DFT results

At the PBEsol+SOC level, monoclinic W5Ru3 intermetallic (space group Pm) (keeping the W5Mo3 lattice) shows a DOS near EF (about ±0.2 eV) of 0.919 states/eV per atom.
At the DFT (r2SCAN) level, rhombohedral Sc2Rh3In2 intermetallic (space group R-3m) shows a shear modulus of elasticity of 43.1 GPa, an elastic modulus of 116 GPa, a Poisson's ratio (μ) of 0.35, a ρ_calc of 8.17 g/cc, a K of 127 GPa and an AU of 0.49.
According to MACE-MPA-0 (machine-learned potential), triclinic FeRuGa intermetallic (space group P1) has a bulk modulus B of 169 GPa.
According to DFT (r2SCAN), tetragonal MnPt2Cu intermetallic (space group I4/mmm) has an imaginary part of the interband dielectric function at 0.5 eV of 75, an imaginary part of the interband dielectric function at 0.75 eV of 52, an imaginary part of the interband dielectric function at 1 eV of 37, an imaginary part of the interband dielectric function at 1.25 eV of 31, an imaginary part of the interband dielectric function at 1.5 eV of 24 and an imaginary part of the interband dielectric function at 2 eV of 20.
According to r2SCAN + SOC, holes in the valence band of monoclinic Cu2CdGeTe2Se2 (space group C2) (remark: The undoped crystal's own electrons and holes change the coefficient by 10 μV/K or more up to 10¹⁸ per cm³ at 300 K, up to 10¹⁹ at 600 K and up to 10²⁰ at 900 K, and the second set's often at heavier doping and lower temperature too. Those values, of which some even have their sign reversed, hang on the gap, and on giving electrons and holes the same relaxation time. r2SCAN usually makes a gap too narrow. HSE06 gives these bands a gap of 0.69 eV) has a maximum power factor per unit relaxation time (PF/τ) at 300 K of 7.9 ×10¹⁰ W/(m K² s), a maximum power factor per unit relaxation time (PF/τ) at 600 K of 28 ×10¹⁰ W/(m K² s) and a maximum power factor per unit relaxation time (PF/τ) at 900 K of 51 ×10¹⁰ W/(m K² s).
At the SevenNet-l3i5 (machine-learned potential) level, tetragonal NaZnAsO4 (space group I-4) ([100] axis strained uniaxially by -1%) shows a total energy per atom referenced to zero strain of 0.176 meV atom⁻¹ and a uniaxial stress σ (positive in tension) of -0.366 GPa.
At the r2SCAN+U+rVV10 level, monoclinic Mn2PdO6 (manganese palladium oxide) (space group C2/m) shows a max. atomic-sphere spin moment ms of 2.71 μ_B.
At the DFT (r2SCAN) level, zinc-blende GaBi shows a work of adhesion to MgO(001) (r2SCAN) of 0.10 J/m2.
At the DFT (r2SCAN) level, a Ta3B4 contact on cadmium sulfide (10-10) shows a specific interface energy γi of 1.72 J/m2.
Experimentally, La2Ti2O7 (P21) has a volume of 12.65 Å³/atom (diffraction). According to r2SCANh, monoclinic La2Ti2O7 has a cell volume per atom of 12.7 Å3/atom.
At the DFT (r2SCAN) level, tetragonal LiYF4 (lithium yttrium fluoride) (space group I41/a) (at 300 kelvin) shows a 50% thermal conductivity accumulation frequency of 58 cm-1 and a 90% thermal conductivity accumulation frequency of 188 cm-1.
According to r2SCAN shifted to the HSE06 gap, triclinic K2SrF6 (potassium strontium fluoride) (space group P-1) has a calculated optical absorption onset relative to Eg of 0.03 eV, a lowest photon energy with direct absorption coefficient α_dir ≥ 10 μm⁻¹ of 3.37 eV, a direct optical absorption coefficient α at λ = 589 nm of 0.00 per μm and an ideal PCE at 0.5 μm absorber thickness (direct transitions only) of 1.9 %.
According to r2SCAN with HSE06 band edges, a Li-on-Mg substitution in tetragonal SrMg3TiN4 (strontium magnesium titanium nitride) (space group I41/a) (at (0.02, 0.41, 0.56), Wyckoff 16f, defect E_form minimized over allowed chemical potentials) (remark: further charges may be stable) has a ΔEf(q = +1) with the Fermi energy at the VBM of 2.65 eV, a ΔEf(q = 0) with the Fermi energy at the VBM of 1.82 eV and a ΔEf(q = -1) with the Fermi energy at the VBM of 2.34 eV.
At the r2SCAN+rVV10 level, monoclinic C5H14AsNO4 (space group P21) shows a ⟨q_Bader⟩(C) of 0.12 e, a ⟨q_Bader⟩(H) of 0.19 e, a ⟨q_Bader⟩(As) of 2.81 e, a ⟨q_Bader⟩(O) of -1.24 e and a ⟨q_Bader⟩(N) of -1.15 e.
According to r2SCAN shifted to the HSE06 gap, orthorhombic NaLuBeSe3 (sodium lutetium beryllium selenide) (space group Cmcm) has an a-axis refractive index at 589 nm of 2.52, a refractive index along the b axis at 589 nm of 2.36 and a refractive index along the c axis at 589 nm of 2.49.
As measured, unstrained SiC (4H, P63mc) has a thermal conductivity of 345 W/(m K) (single crystal, along c, 300 K, semi-insulating). As measured, unstrained SiC (6H, P63mc) has a thermal conductivity of 490 W/(m K) (single crystal, in the basal plane, 300 K, high purity). As measured, unstrained SiC (phase not stated) has a thermal conductivity of 500 W/(m K). At the DFT (r2SCAN) level, 2H-SiC (space group P63mc) (+1.5% shear strain between [1-100] and [0001]) shows a frequency of the lowest Γ-point optical mode (negative values denote imaginary frequencies) of 271.3 cm-1, a mean phonon thermal conductivity κph at a temperature of 300 K of 471.9 W/(m K), a κ_lat ⊥ c at 300 K of 493.2 W/(m K), a κL along the c axis at 300 K of 429.4 W/(m K) and an average κL at 300 K (isotopically pure) of 532.6 W/(m K).
According to r2SCAN+rVV10, orthorhombic La2Te2S (space group Cmc21) (at 300 kelvin) has a lattice thermal conductivity (κl) along [100] of 2.1 W/(m K), a lattice contribution to the b-axis thermal conductivity of 1.4 W/(m K) and a c-axis lattice thermal conductivity of 1.7 W/(m K).
At the HSE06 + SOC level, n-type conduction in trigonal Ca3Al3SbSi2O14 (space group P321) shows a thermopower at 300 K for a doping level of 1e+18 cm⁻³ of -403 μV/K, a thermopower at 300 K for a doping level of 1e+19 cm⁻³ of -213 μV/K and a thermopower at 300 K for a doping level of 1e+20 cm⁻³ of -69 μV/K.
According to DFT (r2SCAN), orthorhombic AgCuIn2S4 (silver copper indium sulfide) (space group Ama2) has a ρ_calc of 4.819 g/cc, an avg. NN distance rNN of 2.394 angstrom, an a-axis length of 8.023 angstrom, a cell parameter along the b axis of 8.021 angstrom and a lattice parameter c of 11.34 angstrom.
At the hybrid DFT (HSE06) level, rhombohedral Cs2CoU3O12 (cesium cobalt uranium oxide) (space group R-3m) shows a calculated min. direct gap of 2.34 eV and a bandgap calculated with spin–orbit coupling (SOC) of 1.94 eV.
According to DFT (r2SCAN), Ga (space group Cmce) has an imaginary part of the interband dielectric function at 0.5 eV of 45, an imaginary part of the interband dielectric function at 0.75 eV of 36, an imaginary part of the interband dielectric function at 1 eV of 34, an imaginary part of the interband dielectric function at 1.25 eV of 35, an imaginary part of the interband dielectric function at 1.5 eV of 35 and an imaginary part of the interband dielectric function at 2 eV of 33.
At the hybrid DFT (HSE06) level, tetragonal NaCd2InS4 (sodium cadmium indium sulfide) (space group I-42m) shows a calculated min. direct gap of 2.52 eV.
According to r2SCAN+rVV10, orthorhombic BaCuScTe2Se (space group Cmcm) has an electron mass parallel to the a-axis of 0.30 m0, an electron effective mass along the b axis of 0.78 m0 and an electron effective mass along [001] of 0.94 m0.
At the DFT (r2SCAN) level, Y8RuZn2 (space group C2/m) shows a magnetic moment per atom of 0.08 μB/atom.